First-principles data

Crystal	Symmetry	Case	Theory	Result	measured
LiAgCeCl6	P-31c, #163	-	r2SCAN+rVV10	electron DOS mass mde 48 m₀; conduction band effective density of states Nc at 300 K 8.4e+21 per cm³; energy offset of the second conduction band from the first 0.00 eV; hole effective mass 3.7 m₀; valence band DOS mass 6.7 m₀; effective DOS Nv (T = 300 K) 4.3e+20 per cm³	-
SrLaMnSbO6	Pc	-	r2SCAN+U	C46 -0.2 GPa	-
BaMo3O10	P2_1/c, #14	n-type carriers	HSE06 + spin-orbit coupling	thermoelectric power at 900 K and a carrier density of 1e+18 cm⁻³ -723 μV/K; thermoelectric power at 900 K and a carrier density of 1e+19 cm⁻³ -524 μV/K; thermoelectric power at 900 K and a carrier density of 1e+20 cm⁻³ -326 μV/K; thermoelectric power at 900 K and a carrier density of 1e+21 cm⁻³ -121 μV/K	-
Ga(IO3)3	P6_3, #173	-	HSE06 with spin-orbit coupling	HSE06 band-gap energy (SOC included) 4.90 eV; spin splitting at the top of the valence band with the HSE06 hybrid functional 11 meV; HSE06 Rashba coefficient αR at the VBM 0.06 eV Å; fraction of the valence-band-edge spin texture along a single axis (HSE06) 66 %; overall proportion of VBM spin polarization along one axis from HSE06 36 %; spin splitting at the bottom of the conduction band with the HSE06 hybrid functional 9 meV	band gap = 3.94 eV (powder, optical measurement)